First-principles data

Task: estimate the a hybrid's calculation of manganese's light (HSE06 ΔSCF on r2SCAN+U's structure, scaled to measurement) result for CdSiN₂ (space group Pna2₁).
Answer: photon energy of Mn(II) emission 2.19 eV

Q: What does a hybrid's calculation of manganese's light (HSE06 ΔSCF on r2SCAN+U's structure, scaled to measurement) give for CaBeF4 (space group I41/amd)?
A: The photon energy of Mn(II) emission is 2.63 eV.